Computed values

| compound | symmetry | case | observed | method | remark | result |
|---|---|---|---|---|---|---|
| Ca2SnGeTe4 | Pm | no spin | - | r2SCAN+rVV10 | - | formation energy -1.0 eV atom⁻¹ |
| CdFr2Te2 | No. 72 | - | - | PET-MAD-S 1.6 (machine-learned potential) | - | frequency of the lowest Γ-point optical mode (negative values denote imaginary frequencies) 27.96 1/cm |
| SnBr4·5H2O | No. 15 | - | - | r2SCAN+rVV10 | - | formation energy relative to the convex hull 0.0 meV/atom; atomization energy per atom 3.37 eV atom⁻¹; crystallographic density Dx 3.28 g/cm³; formation energy with SOC -1.015 eV atom⁻¹ |
| HfInSe2 | No. 160 | - | - | hybrid DFT (HSE06) | - | theoretical band gap 0.0 eV |
| O4Ru | No. 15 | -1% biaxial strain in the (100) plane | - | r2SCAN+D3(BJ) | - | distance from Ru to its farthest first-shell neighbor 1.689 Å; εzz (z normal to the (100) plane) 0.578 % |
| AuC2Fe4Ge | No. 187 | - | - | HISS | doubtful | average volume per atom 12 Å3/atom |
| C4H3KN2O4 | C2/c | - | volume = 11.56 Å³/atom (125 K, diffraction) | r2SCAN+rVV10 | - | average volume per atom 11 Å3/atom |
| Ca2Nb2O7 | No. 12 | - | - | DFT (r2SCAN) | - | Fröhlich α (electrons) 6.03; mean energy of the longitudinal polar phonons 70 meV |
| Mn3Ni4Zn | R-3m | - | - | DFT (r2SCAN) | - | magnetisation μ0M 1.76 T; spin polarization at the Fermi level -10 % |
| As2Eu2O8Sr | No. 166 | - | - | DFT (r2SCAN) | - | formation energy -2.5 eV atom⁻¹ |
| Cl2F4K2Ru | No. 12 | - | - | DFT (r2SCAN) | - | paramagnetic Curie temperature θp -0.78 K |
| LaNi2SnN | Cmcm | - | - | DFT (r2SCAN) | - | DOS(EF) (with SOC) 0.55 per eV per atom |
| GaSb/InAs0.9375Sb0.0625 on InAs(001) | - | - | - | HSE06 with spin–orbit coupling | - | conduction band lineup (InAs0.9375Sb0.0625 measured from GaSb) -0.900 eV; valence band lineup (GaSb measured from InAs0.9375Sb0.0625) 0.501 eV; theoretical Eg(GaSb) 0.610 eV; theoretical Eg(InAs0.9375Sb0.0625) 0.212 eV |
| LaZnNiFeO6 | Cm | - | - | r2SCAN+U | - | magnetisation μ0M 0.55 T; spin polarization at the Fermi level 100 % |
| AuHf2Mn | No. 123 | - | - | DFT (PBEsol) | - | single-crystal elastic constant C13 145.8 GPa; single-crystal elastic constant C33 209.3 GPa; single-crystal elastic constant C44 50.51 GPa; Poisson's ratio from the Hill-averaged bulk and shear moduli 0.368; longitudinal wave speed cL in a polycrystal 3.943 km/s; speed of sound (shear waves, polycrystal) 1.802 km/s |
| Cl4InNaRb2 | No. 10 | - | - | hybrid DFT (HSE06) | - | average distance from Cl to its 6 nearest neighbors 3.199 Å |